With r²SCAN, we obtain for Ag₃Zr₂F₁₄ in P1̄, no. 2 a S_vib(50 K) of 65 J/(mol K), a S_vib(100 K) of 180 J/(mol K), a S_vib(200 K) of 384 J/(mol K), a S_vib(298 K) of 538 J/(mol K), a S_vib(600 K) of 842 J/(mol K) and a S_vib(1000 K) of 1077 J/(mol K).
With r2SCAN+rVV10, we obtain for RbLuSe₂ in R3̄m, no. 166 a S_vib(50 K) of 25.6 J/(mol K), a S_vib(100 K) of 69.6 J/(mol K), a S_vib(200 K) of 130.4 J/(mol K), a S_vib(298 K) of 168.4 J/(mol K), a S_vib(600 K) of 237.2 J/(mol K) and a S_vib(1000 K) of 287.6 J/(mol K).
Calculations on Zr₃Ti₂Ga₃ in P6₃/mcm, no. 193 with r²SCAN yield a S_vib(50 K) of 18.4 J/(mol K), a S_vib(100 K) of 77.6 J/(mol K), a S_vib(200 K) of 183.2 J/(mol K), a S_vib(298 K) of 256.0 J/(mol K), a S_vib(600 K) of 391.2 J/(mol K) and a S_vib(1000 K) of 492.0 J/(mol K).
In experiments on ZrO2 (phase not stated), the standard entropy is 50.4 J/(mol K) (298 K). With r²SCAN, we obtain for t-zirconium(IV) oxide (ZrO2) a S_vib(50 K) of 3.0 J/(mol K), a S_vib(100 K) of 12.6 J/(mol K), a S_vib(200 K) of 35.4 J/(mol K), a S_vib(298 K) of 55.5 J/(mol K), a S_vib(600 K) of 100.2 J/(mol K) and a S_vib(1000 K) of 136.5 J/(mol K).
With r²SCAN, we obtain for BaPt in P6₃/mmc, no. 194 a S_vib(50 K) of 23.0 J/(mol K), a S_vib(100 K) of 50.4 J/(mol K), a S_vib(200 K) of 83.0 J/(mol K), a S_vib(298 K) of 102.4 J/(mol K), a S_vib(600 K) of 137.2 J/(mol K) and a S_vib(1000 K) of 162.6 J/(mol K).
In the lab, InSb (F-43m) shows a standard entropy of 86.2 J/(mol K) (298.15 K, evaluated compilation). With r2SCAN+rVV10, we obtain for indium monoantimonide-IV (InSb) in Cmcm, no. 63 a S_vib(50 K) of 21.8 J/(mol K), a S_vib(100 K) of 48.0 J/(mol K), a S_vib(200 K) of 80.0 J/(mol K), a S_vib(298 K) of 99.4 J/(mol K), a S_vib(600 K) of 134.0 J/(mol K) and a S_vib(1000 K) of 159.4 J/(mol K).
With r2SCAN+rVV10, we obtain for vacancy-ordered double perovskite rubidium hexachlorotellurate(IV) (Rb2TeCl6) in Fm3̄m, no. 225 a S_vib(50 K) of 85.5 J/(mol K), a S_vib(100 K) of 185.4 J/(mol K), a S_vib(200 K) of 317.7 J/(mol K), a S_vib(298 K) of 402.3 J/(mol K), a S_vib(600 K) of 556.2 J/(mol K) and a S_vib(1000 K) of 670.5 J/(mol K).
With r²SCAN, we obtain for PtIn₆Ge₂O₉ in Fm3̄m, no. 225 a S_vib(50 K) of 40 J/(mol K), a S_vib(100 K) of 133 J/(mol K), a S_vib(200 K) of 310 J/(mol K), a S_vib(298 K) of 445 J/(mol K), a S_vib(600 K) of 724 J/(mol K) and a S_vib(1000 K) of 945 J/(mol K).
Calculations on Ba₆Ru₃O₁₄ in P3, no. 143 with r²SCAN yield a S_vib(50 K) of 90 J/(mol K), a S_vib(100 K) of 239 J/(mol K), a S_vib(200 K) of 483 J/(mol K), a S_vib(298 K) of 662 J/(mol K), a S_vib(600 K) of 1026 J/(mol K) and a S_vib(1000 K) of 1309 J/(mol K).
With r²SCAN, we obtain for calcium hexafluoroplatinate(IV) (CaPtF₆) in R3̄, no. 148 a S_vib(50 K) of 26.4 J/(mol K), a S_vib(100 K) of 68.8 J/(mol K), a S_vib(200 K) of 146.4 J/(mol K), a S_vib(298 K) of 207.2 J/(mol K), a S_vib(600 K) of 332.0 J/(mol K) and a S_vib(1000 K) of 430.4 J/(mol K).
Calculations on TaPt₃ in Pmmn, no. 59 with r²SCAN yield a S_vib(50 K) of 18.8 J/(mol K), a S_vib(100 K) of 60.8 J/(mol K), a S_vib(200 K) of 120.4 J/(mol K), a S_vib(298 K) of 158.4 J/(mol K), a S_vib(600 K) of 227.2 J/(mol K) and a S_vib(1000 K) of 278.0 J/(mol K).
With r²SCAN, we obtain for orthorhombic perovskite NdRhO₃ a S_vib(50 K) of 6.5 J/(mol K), a S_vib(100 K) of 25.5 J/(mol K), a S_vib(200 K) of 67.0 J/(mol K), a S_vib(298 K) of 102.5 J/(mol K), a S_vib(600 K) of 179.0 J/(mol K) and a S_vib(1000 K) of 240.0 J/(mol K).
Calculations on Zn₅TeSe₄ in I4̄m2, no. 119 with r²SCAN yield a S_vib(50 K) of 50 J/(mol K), a S_vib(100 K) of 139 J/(mol K), a S_vib(200 K) of 278 J/(mol K), a S_vib(298 K) of 371 J/(mol K), a S_vib(600 K) of 540 J/(mol K) and a S_vib(1000 K) of 667 J/(mol K).
Calculations on AgInSnS₄ in Imma, no. 74 with r²SCAN yield a S_vib(50 K) of 30.8 J/(mol K), a S_vib(100 K) of 81.9 J/(mol K), a S_vib(200 K) of 168.7 J/(mol K), a S_vib(298 K) of 230.3 J/(mol K), a S_vib(600 K) of 347.2 J/(mol K) and a S_vib(1000 K) of 435.4 J/(mol K).
Calculations on MgMnVS₄ in Imm2, no. 44 with r²SCAN yield a S_vib(50 K) of 11.9 J/(mol K), a S_vib(100 K) of 49.0 J/(mol K), a S_vib(200 K) of 126.7 J/(mol K), a S_vib(298 K) of 186.2 J/(mol K), a S_vib(600 K) of 301.0 J/(mol K) and a S_vib(1000 K) of 389.2 J/(mol K).
Calculations on Be₃Mn₄Si₃O₁₂Se in P4̄3n, no. 218 with r2SCAN+U yield a S_vib(50 K) of 23 J/(mol K), a S_vib(100 K) of 90 J/(mol K), a S_vib(200 K) of 237 J/(mol K), a S_vib(298 K) of 370 J/(mol K), a S_vib(600 K) of 681 J/(mol K) and a S_vib(1000 K) of 950 J/(mol K).
Calculations on SrAu₂S₂ in I4₁/amd, no. 141 with r2SCAN+rVV10 yield a S_vib(50 K) of 47.5 J/(mol K), a S_vib(100 K) of 96.5 J/(mol K), a S_vib(200 K) of 164.5 J/(mol K), a S_vib(298 K) of 209.5 J/(mol K), a S_vib(600 K) of 293.5 J/(mol K) and a S_vib(1000 K) of 356.5 J/(mol K).
Calculations on SrZnVF6 in P312 with r2SCAN+U yield a S_vib(50 K) of 21.6 J/(mol K), a S_vib(100 K) of 70.2 J/(mol K), a S_vib(200 K) of 164.7 J/(mol K), a S_vib(298 K) of 237.6 J/(mol K), a S_vib(600 K) of 383.4 J/(mol K) and a S_vib(1000 K) of 495.9 J/(mol K).
Experiment gives CsN3 (I4/mcm) a standard entropy of 134 J/(mol K) (tetragonal). Calculations on tetragonal caesium azide (CsN3) in I4/mcm, no. 140 with r²SCAN yield a S_vib(50 K) of 27.6 J/(mol K), a S_vib(100 K) of 61.2 J/(mol K), a S_vib(200 K) of 104.4 J/(mol K), a S_vib(298 K) of 132.4 J/(mol K), a S_vib(600 K) of 187.6 J/(mol K) and a S_vib(1000 K) of 232.8 J/(mol K).
With r²SCAN, we obtain for Mg₂SnF₆ in P3̄1m, no. 162 a S_vib(50 K) of 21.6 J/(mol K), a S_vib(100 K) of 67.5 J/(mol K), a S_vib(200 K) of 157.5 J/(mol K), a S_vib(298 K) of 228.6 J/(mol K), a S_vib(600 K) of 372.6 J/(mol K) and a S_vib(1000 K) of 484.2 J/(mol K).
Calculations on Gd₃NiAlS₇ in P6₃, no. 173 with r²SCAN yield a S_vib(50 K) of 37 J/(mol K), a S_vib(100 K) of 115 J/(mol K), a S_vib(200 K) of 258 J/(mol K), a S_vib(298 K) of 361 J/(mol K), a S_vib(600 K) of 560 J/(mol K) and a S_vib(1000 K) of 710 J/(mol K).
Calculations on WBrCl3 in P-1 with r2SCAN+U+rVV10 yield a S_vib(50 K) of 29.0 J/(mol K), a S_vib(100 K) of 71.0 J/(mol K), a S_vib(200 K) of 136.5 J/(mol K), a S_vib(298 K) of 181.5 J/(mol K), a S_vib(600 K) of 265.5 J/(mol K) and a S_vib(1000 K) of 328.5 J/(mol K).
With r²SCAN, we obtain for 6H-perovskite Ba₃ZnIr₂O₉ a S_vib(50 K) of 36 J/(mol K), a S_vib(100 K) of 117 J/(mol K), a S_vib(200 K) of 267 J/(mol K), a S_vib(298 K) of 382 J/(mol K), a S_vib(600 K) of 618 J/(mol K) and a S_vib(1000 K) of 802 J/(mol K).
Calculations on Ag2MgGeS4 in I-4 with r²SCAN yield a S_vib(50 K) of 48.8 J/(mol K), a S_vib(100 K) of 108.0 J/(mol K), a S_vib(200 K) of 203.2 J/(mol K), a S_vib(298 K) of 272.0 J/(mol K), a S_vib(600 K) of 404.0 J/(mol K) and a S_vib(1000 K) of 504.8 J/(mol K).
With r²SCAN, we obtain for LaAuO₂ in P6₃/mmc, no. 194 a S_vib(50 K) of 24.0 J/(mol K), a S_vib(100 K) of 52.0 J/(mol K), a S_vib(200 K) of 95.2 J/(mol K), a S_vib(298 K) of 127.2 J/(mol K), a S_vib(600 K) of 190.8 J/(mol K) and a S_vib(1000 K) of 240.4 J/(mol K).
With r2SCAN+rVV10, we obtain for K6InTe4Cl in P63mc a S_vib(50 K) of 112 J/(mol K), a S_vib(100 K) of 259 J/(mol K), a S_vib(200 K) of 446 J/(mol K), a S_vib(298 K) of 562 J/(mol K), a S_vib(600 K) of 769 J/(mol K) and a S_vib(1000 K) of 922 J/(mol K).
Calculations on kesterite Cu₂ZnGeTe₄ with r2SCAN+rVV10 yield a S_vib(50 K) of 51.2 J/(mol K), a S_vib(100 K) of 130.4 J/(mol K), a S_vib(200 K) of 246.4 J/(mol K), a S_vib(298 K) of 321.6 J/(mol K), a S_vib(600 K) of 457.6 J/(mol K) and a S_vib(1000 K) of 559.2 J/(mol K).
Calculations on SrCaMgSbAs in Cmc2₁, no. 36 with r2SCAN+rVV10 yield a S_vib(50 K) of 22.0 J/(mol K), a S_vib(100 K) of 67.0 J/(mol K), a S_vib(200 K) of 137.0 J/(mol K), a S_vib(298 K) of 183.0 J/(mol K), a S_vib(600 K) of 267.5 J/(mol K) and a S_vib(1000 K) of 331.0 J/(mol K).
Measurements on Sc2O2S (P63/mmc) find a standard entropy of 90.8 J/(mol K) (hexagonal, 298 K). With r²SCAN, we obtain for scandium oxysulphide (Sc₂O₂S) in P6₃/mmc, no. 194 a S_vib(50 K) of 2.0 J/(mol K), a S_vib(100 K) of 15.0 J/(mol K), a S_vib(200 K) of 54.5 J/(mol K), a S_vib(298 K) of 90.5 J/(mol K), a S_vib(600 K) of 167.5 J/(mol K) and a S_vib(1000 K) of 228.5 J/(mol K).
Calculations on zinc diazide (Zn(N₃)₂) in P2₁/c, no. 14 with r2SCAN+rVV10 yield a S_vib(50 K) of 18.9 J/(mol K), a S_vib(100 K) of 51.8 J/(mol K), a S_vib(200 K) of 107.8 J/(mol K), a S_vib(298 K) of 149.8 J/(mol K), a S_vib(600 K) of 240.1 J/(mol K) and a S_vib(1000 K) of 317.1 J/(mol K).
With r²SCAN, we obtain for YWN₃ in P2₁/m, no. 11 a S_vib(50 K) of 7.5 J/(mol K), a S_vib(100 K) of 26.5 J/(mol K), a S_vib(200 K) of 65.5 J/(mol K), a S_vib(298 K) of 98.0 J/(mol K), a S_vib(600 K) of 170.5 J/(mol K) and a S_vib(1000 K) of 230.5 J/(mol K).
Calculations on K3SbO3 in P213 with r²SCAN yield a S_vib(50 K) of 27.3 J/(mol K), a S_vib(100 K) of 80.5 J/(mol K), a S_vib(200 K) of 164.5 J/(mol K), a S_vib(298 K) of 222.6 J/(mol K), a S_vib(600 K) of 336.0 J/(mol K) and a S_vib(1000 K) of 422.8 J/(mol K).